## cubic yttrium sesquioxide (Ia-3, No. 206), CB electrons
r2SCAN+SOC results
highest power factor over relaxation time (300 K): 3.0 ×10¹⁰ W/(m K² s)
highest power factor over relaxation time (600 K): 8.0 ×10¹⁰ W/(m K² s)
highest power factor over relaxation time (900 K): 13 ×10¹⁰ W/(m K² s)

## Zr6RhAs2 (P31m)
vdW-DF2 results
density of states within about 0.4 eV of the Fermi level: 0.854 states/eV per atom

## Au2HgGeS2Se2 (C2, No. 5)
HSE06 results
volume: 30 Å³/atom

## Mg-Co-Ga compound MgCo6Ga6 (Immm, No. 71)
r2SCAN results
field gradient Vzz (Mg): 0.33 ×10²¹ V/m²
field gradient's asymmetry (Mg): 0.91
quadrupole coupling size (Mg): 1.58 MHz
highest NQR line (Mg): 0.424 MHz

## beta-titanium
r2SCAN results
density of states within about 0.2 eV of the Fermi level: 2.217 states/eV per atom
mean Fermi velocity: 3.028 10⁵ m/s
Drude plasma energy (mean over directions): 5.961 eV
resistivity times mean free path, ρλ (mean over directions): 4.773 10⁻¹⁶ Ω m²
experiment: Ti (P63/mmc): plasma energy = 2.52 eV (Drude fit by eye to infrared optical constants)

## erbium aluminum germanide (ErAl2Ge2) (P-3m1, No. 164)
r2SCAN results
interband ε2 (3 eV): 19
interband ε2 (5 eV): 12

## YScGa3 (Cmcm)
r2SCAN results
reflectance (450 nm): 39 %
reflectance (550 nm): 45 %
reflectance (633 nm): 53 %
reflectance (650 nm): 54 %

## lanthanum platinum arsenide (La5Pt2As) (I4/mcm, No. 140)
r2SCAN results
shear modulus: 16.9 GPa
Young's modulus: 46.2 GPa
Poisson ratio: 0.36
density: 8.54 g/cm³
hydrostatic bulk modulus: 56.0 GPa
universal anisotropy index: 0.18

## Au-Cu compound Au7Cu2 (P-62m, No. 189), neutral Va_Au (11-fold site), Au-rich case, periodic cell with 27 atoms
PBEsol results
defect formation energy: 0.5 eV

## Dy-Mg compound DyMg7 (I4/mmm, No. 139)
r2SCAN results
ratio of the second-greatest to the greatest of the three principal plasma energies: 1
share of sunlight that a flat surface absorbs: 25 %
transmittance of daylight through a film 200 nm thick: 0.00 %
plasmonic quality −ε1/ε2 at 555 nm: 1.15
reflectance at 555 nm: 76 %
contrast of the reflectance between polarisations at 555 nm: 1 points

## cubic Hf3N4 (I-43d), +1.5% uniaxial strain along [110]
r2SCAN results
volume: 11 Å³/atom
experiment: unstrained Hf3N4 (I-43d): volume = 10.75 Å³/atom (diffraction)

## Pd3Pt3Cu4 (P2/m), 1 + 1 superlattice
rMS-RPBEl results
remark: doubtful: it includes the strain energy of another functional's geometry
energy of formation: -0.1 eV/atom

## InP(110)–Ni2Ge interface
r2SCAN with HSE06 band edges results
remark: this method failed a lab check: a barrier's change between two contacts on one III–V crystal; this method failed a lab check: a barrier's change between two nitrides or other such compounds on Si or Ge
electron barrier: 0.34 eV
hole barrier: 1.00 eV

## C6H18HgMnN4Sb2Se5 (P-1, No. 2)
r2SCAN+rVV10 results
electrons per atom (filled shells, C 2p): 2.8
band centre from the valence band top (filled shells, C 2p): -6.59 eV
electrons per atom (filled shells, Se 4p): 4.7
band centre from the valence band top (filled shells, Se 4p): -2.09 eV

## MgZn5S4Te2 (R3, No. 146)
PET-OMat-S (machine-learned potential) results
remark: without LO-TO splitting
top optical phonon: 294 cm-1

## ordered Cd0.5Zn0.5GeP2 (I-4, No. 82), Cd_Zn, Δμ at the growth limit of lowest defect ΔHf
r2SCAN with HSE06 band edges results
formation energy with Fermi level at valence band top (charge 0): 0.01 eV

## P-3m1 La2O2S(0001) on P-3m1 HfS2(0001)
r2SCAN+rVV10 with HSE06 band edges results
valence offset (film less substrate): 1.02 eV
conduction offset (film less substrate): 3.26 eV

## Hf-Ir-Cu compound Hf4Ir3Cu (I4/mmm, No. 139)
r2SCAN results
interband ε2 (0.5 eV): 56
interband ε2 (0.75 eV): 44
interband ε2 (1 eV): 41
interband ε2 (1.25 eV): 38
interband ε2 (1.5 eV): 26
interband ε2 (2 eV): 15

## Sr-Ni-Sn compound SrNiSn (C2/m, No. 12)
r2SCAN results
absorption of a small sphere in water (400 to 700 nm): 24 μm²/μm³
absorption of a small sphere in water (700 to 1350 nm): 8.0 μm²/μm³

## NH4HCO3 (Pccn, No. 56)
r2SCAN+rVV10 results
shear modulus: 7.4 GPa
Young's modulus: 20.1 GPa
Poisson ratio: 0.37
density: 1.64 g/cm³
hydrostatic bulk modulus: 21.9 GPa
universal anisotropy index: 6.3
experiment: density = 1.586 g/cm³ (298 K)

## ordered Rb2Se0.8S0.2 (I4/m, No. 87)
r2SCAN+rVV10 results
elastic constant (C16): 0.8 GPa

## C12H12N6O8 (P21/c)
r2SCAN+rVV10 results
electron mass (along a): 1.7 m_e
electron mass (along b): 4.8 m_e

## hexagonal Mn3Ge (P63/mmc), (0001) surface, ending in Mn3Ge over Mn3Ge
r2SCAN results
moment within spheres of topmost atoms (Mn): 3.78 μB

## Hf3ZrPd2 (P4mm), (110) surface, 6.9 Å film
r2SCAN results
surface energy: 2.0 J/m2

## Na5Nd4Si4O16F (I-4, No. 82)
r2SCAN results
remark: signs depend on the cell's orientation
piezoelectric stress coefficient (e14): -0.04 C/m²
piezoelectric stress coefficient (e15): -0.03 C/m²
piezoelectric stress coefficient (e31): -0.03 C/m²
piezoelectric stress coefficient (e36): -0.26 C/m²

## In2Se3 (indium sesquiselenide) (Imm2, No. 44), Sn_In, Δμ at the growth limit of lowest defect ΔHf
r2SCAN+rVV10 with HSE06 band edges results
remark: further charges may be stable
formation energy with Fermi level at valence band top (charge +1): -0.09 eV
formation energy with Fermi level at valence band top (charge -1): 2.13 eV

## Ge2SeS (P-1)
r2SCAN+rVV10 results
energy of formation: -0.2 eV/atom

## In-Sn-Bi compound In12SnBi3 (P4/mmm, No. 123), neutral In_Bi (site 2 of 2), 32-atom simulation cell, with respect to the elemental phases
mBEEF results
remark: doubtful: it includes the strain energy of another functional's geometry
defect formation energy: -0.2 eV

## CaSc2O4 (calcium scandium oxide) (Fd-3m, No. 227), Ca_Sc, Δμ at the growth limit of lowest defect ΔHf
r2SCAN with HSE06 band edges results
remark: further charges may be stable
formation energy with Fermi level at valence band top (charge +1): 2.58 eV
formation energy with Fermi level at valence band top (charge 0): 1.99 eV
formation energy with Fermi level at valence band top (charge -1): 2.83 eV

## LaYCu2O2Te2 (P4mm)
r2SCAN results
electronic permittivity: 8.06
ionic permittivity: 11.3
refractive index: 2.84
birefringence: 0.208
reflectance below the gap: 0.230
electronic polarisability: 26.2 Å³ per formula unit

## AlAs0.9375P0.0625/Ge on Ge(110)
HSE06+SOC results
remark: this method failed a lab check: barrier for electrons
electron barrier from the first layer into the second: 0.025 eV

## zirconium hafnium aluminum carbide (ZrHfAlC) (P-3m1, No. 164)
MACE-MPA-0 (machine-learned potential) results
shear modulus (Hill average): 86.55 GPa
Young's modulus (Hill average): 214.4 GPa
elastic constant C11: 244.5 GPa
elastic constant C12: 79.23 GPa
elastic constant C13: 79.70 GPa
elastic constant C33: 264.6 GPa